formula; space group; case; theory; cell volume per atom [Å^3/atom]; experimental value
Ra3GeO5; I4/mcm; no spin; r²SCAN; 19; -
Sc2Cs3Sb3; C2/m, No. 12; -; r²SCAN; 42; -
ZnS; P63/mmc, No. 194; -; GGA-PBEsol; 16; ZnS (P63mc): volume = 19.81 Å³/atom (diffraction)
ZrBiLiF8; I-4, No. 82; -; BEEF-vdW; 14; -
β-cristobalite SiO2; I-42d, No. 122; +1.5% biaxial strain in the (001) plane; GGA-PBEsol; 16; unstrained SiO2 (P3221): volume = 12.55 Å³/atom (diffraction)
Ag3PS4; Pmn21; -; HSE; 22; volume = 21.32 Å³/atom (diffraction)
BiLaTe; P4/nmm, No. 129; -; r2SCAN+rVV10; 33; -
antifluorite Li2Se; Fm-3m; -; CHGNet 0.3.0 (machine-learned potential); 18; volume = 18.05 Å³/atom (diffraction)
GaSc2N3; I4/mmm, No. 139; -; PET-MAD-S 1.6 (machine-learned potential); 11; -
Ca3PN; R-3c, No. 167; -; r²SCAN; 21; Ca3PN (Pm-3m): volume = 21.16 Å³/atom (diffraction)
cubic BaCl2; -; -; LDA; 31; volume = 32.95 Å³/atom (diffraction)
marcasite-type RuAs2; Pnnm; -1% biaxial strain in the (001) plane; PET-MAD-S 1.6 (machine-learned potential); 17; unstrained RuAs2 (Pnnm): volume = 16.61 Å³/atom (diffraction)